BeCd3S2Te2 (Pm, no. 6) was studied in DFT (PBEsol), where its reciprocal of the direction-averaged inverse hole effective mass equals 0.225 m0.
Within DFT (r2SCAN), CuLi2SiS4 (Pmn2_1, no. 31) is found to have a distance to the convex hull of 69 meV atom⁻¹, a cohesive energy of the solid of 3.86 eV/atom and a density ρ of 2.55 g/cm³.
A nitrogen interstitial (N_i) in Zr6ZnN4 (Cmcm, no. 63) was studied in DFT (r2SCAN), where its E_b of one added N atom equals 1.59 eV, its effective volume of one added nitrogen atom equals 2.6 Å³ and its change in the cell's net magnetic moment due to a single nitrogen interstitial equals 0.00 μB.
O vacancy in Sr6ScAl(BO3)6 (R-3) (site 18f at 0.01 0.26 0.19, in the growth that favours it most) was studied in r2SCAN with HSE06 band edges, where its defect formation enthalpy with the Fermi energy at midgap equals 1.38 eV.
Interstitial H in MgCd4S5 (I-4) (in the growth that favours it most) was studied in r2SCAN+rVV10 with HSE06 band edges, where its defect formation enthalpy with the Fermi energy at midgap equals 1.33 eV.
Electrons in Ba2SrHf2O7 (I4/mmm) was studied in r2SCAN+SOC, where its Seebeck coefficient at 900 K and a carrier concentration of 1e+18 cm⁻³ equals -713 μV/K, its Seebeck coefficient at 900 K and a carrier concentration of 1e+19 cm⁻³ equals -514 μV/K, its Seebeck coefficient at 900 K and a carrier concentration of 1e+20 cm⁻³ equals -317 μV/K and its Seebeck coefficient at 900 K and a carrier concentration of 1e+21 cm⁻³ equals -122 μV/K.
Sn2ScLiO6 (R3, no. 146) was studied in DFT (r2SCAN), where its computed band gap equals 3.38 eV.
Sn2MgPbCl8 (P2/m, no. 10) was studied in r2SCAN+rVV10, where its average QTAIM atomic volume of Pb equals 24.6 Å³, its average QTAIM atomic volume of Mg equals 5.7 Å³, its average QTAIM atomic volume of Sn equals 22.2 Å³ and its average QTAIM atomic volume of Cl equals 32.3 Å³.
Within hybrid DFT (HSE06), In4N2PAs (Pm, no. 6) ([010], [001] shear strain component = +2.25%) is found to have a computed band gap of 0.00 eV.
ZnHgTe2 (P-4m2, no. 115) was studied in r2SCAN+rVV10, where its K/G equals 2.67, its compressional wave velocity equals 3.21 km s⁻¹, its transverse wave speed c_T equals 1.61 km s⁻¹, its mean acoustic wave velocity equals 1.80 km s⁻¹, its θ_D equals 170 K and its κ_ph,min equals 0.36 W/(m K).
Within r2SCAN+rVV10, Er6CsCI12 (R-3, no. 148) (at 300 kelvin) is found to have a median mean free path Λ of thermal energy carriers of 22 nm, a median speed of heat-carrying phonons of 1.4 km s⁻¹ and a κ-weighted median phonon relaxation time of 14 ps.
HfK2Cs2S4 (C222, no. 21) was studied in GW (G0W0 from HSE06), where its computed minimum vertical band gap equals 4.709 eV.
PtK2As2 (Cmcm, no. 63) was studied in HSE06 with spin-orbit coupling, where its computed band gap equals 0.96 eV.
Ho replacing Ag in Ag3Cu3P2S8 (P1) (1a site, fractional coordinates 0.48, 0.3, 0.49, growth limit where the defect forms most readily) was studied in r2SCAN with HSE06 band edges, where its defect formation enthalpy with the Fermi energy at midgap equals 2.83 eV.
Within DFT (r2SCAN), the complex formed by a hafnium dopant on an aluminum site and a lithium dopant on an aluminum site (HfAl–LiAl) in AlN (aluminium nitride) is found to have an ε(+/0) − E_v of 0.22 eV and an ε(0/−) − E_v of 0.79 eV.
Sm on Sr's site in SrB2O4 (Pbcn) was studied in r2SCAN with HSE06 band edges, where its emission FWHM at 300 K for hole capture in charge state 0 equals 1.17 eV.
La2Fe2O3S2 (I4/mmm) (-2.4% uniaxial strain along [110]) was studied in DFT (r2SCAN), where its total magnetic moment per atom equals 0.89 Bohr magnetons per atom.
TcKRb2O4(100) surface (I-4, no. 82) (slab thickness = 6.3 Å) was studied in hybrid DFT (HSE06), where its surface ionization energy equals 3.46 eV.
A hydrogen interstitial defect (H_i) in orthorhombic lanthanum lutetium oxide was studied in r2SCAN with HSE06 band edges (remark: further charges may be stable), where its ε(+/−) − E_v equals 3.58 eV and its E_c − ε(+/−) equals 2.78 eV.
YNi2(100) (Fd-3m) on a gallium phosphide (100) (F-43m) substrate was studied in r2SCAN+rVV10, where its shortest distance across the interface equals 2.15 Å.
SnRh4Mn3 (I4/mmm, no. 139) was studied in DFT (r2SCAN) (remark: metallic, and in good metals electrons carry most of the heat), where its K/G equals 1.95, its compressional wave velocity equals 5.48 km s⁻¹, its transverse wave speed c_T equals 3.03 km s⁻¹, its mean acoustic wave velocity equals 3.37 km s⁻¹, its θ_D equals 410 K and its κ_ph,min equals 1.1 W/(m K).
MgO (magnesium monoxide) was studied in DFT-LDA, where its mean atomic volume equals 9.0 Å^3/atom. In the lab, it shows a volume of 9.34 Å³/atom (296 K, diffraction).
Within DFT (r2SCAN), GaIn4P3As2 (R3m, no. 160) (uniaxial strain ε = -1.5% along [11-20]) is found to have a lowest Γ-point phonon frequency excluding acoustic modes (imaginary reported as negative) of 34.61 1/cm.
Within DFT (r2SCAN), Fe3CrSi2 (P-3m1, no. 164) is found to have a mean atomic volume of 10.5 Å^3/atom.
chromium(110) deposited on β-gallia-type alumina(100) was studied in r2SCAN+rVV10 (remark: this method failed a lab check: a work of adhesion's change between two substrates), where its work of separation W_sep equals 0.800 J/m2, its W_ad (capped at 2γ_metal) equals 0.797 J/m2 and its contact angle equals 138 °. Measurements on Cr on Al2O3 find a work of adhesion of 2.02 J/m² (single crystal, (0001) face, liquid metal).
Holes in Zn2TeS (P-4m2) was studied in HSE06+SOC, where its Seebeck coefficient at 300 K and a carrier concentration of 1e+18 cm⁻³ equals 362 μV/K, its Seebeck coefficient at 300 K and a carrier concentration of 1e+19 cm⁻³ equals 182 μV/K, its Seebeck coefficient at 300 K and a carrier concentration of 1e+20 cm⁻³ equals 83 μV/K and its Seebeck coefficient at 300 K and a carrier concentration of 1e+21 cm⁻³ equals 58 μV/K.
Within DFT (r2SCAN), Zr4CuIn3 (P4/mmm) is found to have an enthalpy of formation of -0.35 eV/atom.
Mn3NiMgO8 (R-3m, no. 166) (at 600 kelvin) was studied in r2SCAN+U, where its phonon frequency at which cumulative κ_lat reaches 50% of the total equals 92 1/cm and its phonon frequency at which cumulative κ_lat reaches 90% of the total equals 292 1/cm.
Within DFT (r2SCAN), L10 AgPd(110) surface is found to have a γ_surf of 1.38 J/m2.
InZr2C MAX phase (P6_3/mmc, no. 194) was studied in DFT (r2SCAN), where its ħω_p (minimum over directions) equals 1.81 eV, its maximum plasma frequency over all directions equals 4.51 eV, its plasma frequency ω_p along a equals 4.51 eV, its plasma energy along the b direction equals 4.51 eV, its c-axis plasma frequency equals 1.81 eV and its square root of the Fermi-surface average of v_F² equals 6.33 10⁵ m/s.
Within DFT (PBEsol), Lu2ZnTiO6 (R-3) is found to have a static dielectric constant ε_0 of 33.1.
Within r2SCAN+rVV10, SnTe2 (tin ditelluride) (P-3m1, no. 164) is found to have a compression modulus of 25 GPa.